According to r2SCAN, HfRuRhAl in F-43m has a lowest optical phonon at the zone centre (negative if imaginary) of 185.7 cm⁻¹, a mean linear thermal expansion coefficient at 300 K of 6.701 10⁻⁶/K, a mean Grüneisen parameter at 300 K of 1.721, a heat capacity at constant pressure at 300 K of 92.96 J/(mol K) and an entropy at 298.15 K of 113.80 J/(mol K).
According to PET-OMAD-S (machine-learned potential), Ca3Se2Te in P-3m1 has a lowest optical phonon at the zone centre (negative if imaginary) of 82.55 cm⁻¹, a mean linear thermal expansion coefficient at 300 K of 17.09 10⁻⁶/K, a thermal expansion coefficient across the c axis at 300 K of 23.73 10⁻⁶/K, a thermal expansion coefficient along the c axis at 300 K of 3.826 10⁻⁶/K, a mean Grüneisen parameter at 300 K of 1.584 and a heat capacity at constant pressure at 300 K of 147.12 J/(mol K).
According to r2SCAN, Ti6InSn in Pm-3 has a lowest optical phonon at the zone centre (negative if imaginary) of 97.81 cm⁻¹, a mean linear thermal expansion coefficient at 300 K of 9.464 10⁻⁶/K, a mean Grüneisen parameter at 300 K of 1.491, a heat capacity at constant pressure at 300 K of 197.52 J/(mol K) and an entropy at 298.15 K of 257.60 J/(mol K).
At the PBEsol level, Mg2FeH6 in Fm-3m shows a lowest optical phonon at the zone centre (negative if imaginary) of 222.0 cm⁻¹, a mean linear thermal expansion coefficient at 300 K of 17.72 10⁻⁶/K, a mean Grüneisen parameter at 300 K of 1.645, a heat capacity at constant pressure at 300 K of 107.55 J/(mol K) and an entropy at 298.15 K of 89.127 J/(mol K). Experimentally, it has a linear thermal expansion coefficient of 19.5 10⁻⁶/K (powder, 295 K, high-temperature X-ray diffraction).
At the r2SCAN level, TiW in Cmmm shows a lowest optical phonon at the zone centre (negative if imaginary) of 148.5 cm⁻¹, a mean linear thermal expansion coefficient at 300 K of 6.482 10⁻⁶/K, a mean Grüneisen parameter at 300 K of 1.588, a heat capacity at constant pressure at 300 K of 49.14 J/(mol K) and an entropy at 298.15 K of 66.50 J/(mol K).
According to PBEsol, LaAlSi in I41md has a lowest optical phonon at the zone centre (negative if imaginary) of 111.8 cm⁻¹, a mean linear thermal expansion coefficient at 300 K of 9.173 10⁻⁶/K, a thermal expansion coefficient across the c axis at 300 K of 10.42 10⁻⁶/K, a thermal expansion coefficient along the c axis at 300 K of 6.673 10⁻⁶/K, a mean Grüneisen parameter at 300 K of 1.386 and a heat capacity at constant pressure at 300 K of 68.13 J/(mol K).
At the PET-OMAD-S (machine-learned potential) level, CuSn2 in Fm-3m shows a lowest optical phonon at the zone centre (negative if imaginary) of 115.7 cm⁻¹, a mean linear thermal expansion coefficient at 300 K of 22.81 10⁻⁶/K, a mean Grüneisen parameter at 300 K of 2.651, a heat capacity at constant pressure at 300 K of 77.07 J/(mol K) and an entropy at 298.15 K of 132.87 J/(mol K).
At the PET-OMAD-S (machine-learned potential) level, ZrTaMo2 in Fm-3m shows a lowest optical phonon at the zone centre (negative if imaginary) of 139.5 cm⁻¹, a mean linear thermal expansion coefficient at 300 K of 7.858 10⁻⁶/K, a mean Grüneisen parameter at 300 K of 1.752, a heat capacity at constant pressure at 300 K of 96.68 J/(mol K) and an entropy at 298.15 K of 143.32 J/(mol K).
According to r2SCAN, MoB3 in R-3m has a lowest optical phonon at the zone centre (negative if imaginary) of 246.9 cm⁻¹, a mean linear thermal expansion coefficient at 300 K of 4.000 10⁻⁶/K, a mean Grüneisen parameter at 300 K of 1.255, a heat capacity at constant pressure at 300 K of 58.72 J/(mol K) and an entropy at 298.15 K of 41.36 J/(mol K).
At the PBEsol level, Sr3STe2 in P-3m1 shows a lowest optical phonon at the zone centre (negative if imaginary) of 67.18 cm⁻¹, a mean linear thermal expansion coefficient at 300 K of 15.10 10⁻⁶/K, a thermal expansion coefficient across the c axis at 300 K of 15.84 10⁻⁶/K, a thermal expansion coefficient along the c axis at 300 K of 13.62 10⁻⁶/K, a mean Grüneisen parameter at 300 K of 1.480 and a heat capacity at constant pressure at 300 K of 148.50 J/(mol K).
At the r2SCAN level, Rh in R-3m shows a lowest optical phonon at the zone centre (negative if imaginary) of 117.5 cm⁻¹, a mean linear thermal expansion coefficient at 300 K of 8.337 10⁻⁶/K, a thermal expansion coefficient across the c axis at 300 K of 8.237 10⁻⁶/K, a thermal expansion coefficient along the c axis at 300 K of 8.538 10⁻⁶/K, a mean Grüneisen parameter at 300 K of 2.383 and a heat capacity at constant pressure at 300 K of 25.03 J/(mol K). Measurements on Rh (Fm-3m) find a linear thermal expansion coefficient of 8.3 10⁻⁶/K (mean coefficient) and a linear thermal expansion coefficient of 8.4 10⁻⁶/K (293 K, selected literature value). Measurements on Rh (close-packed, Fm-3m) find a Grüneisen parameter of 2.3. Measurements on Rh (fcc, Fm-3m) find a linear thermal expansion coefficient of 8.4 10⁻⁶/K (298 K). Measurements on Rh (phase not stated) find a heat capacity of 25 J/(mol K) (mean value, about room temperature to 100 C).
At the PBEsol level, ZrOSe in P4/nmm shows a lowest optical phonon at the zone centre (negative if imaginary) of 148.3 cm⁻¹, a mean linear thermal expansion coefficient at 300 K of 8.917 10⁻⁶/K, a thermal expansion coefficient across the c axis at 300 K of 7.942 10⁻⁶/K, a thermal expansion coefficient along the c axis at 300 K of 10.87 10⁻⁶/K, a mean Grüneisen parameter at 300 K of 1.760 and a heat capacity at constant pressure at 300 K of 64.92 J/(mol K).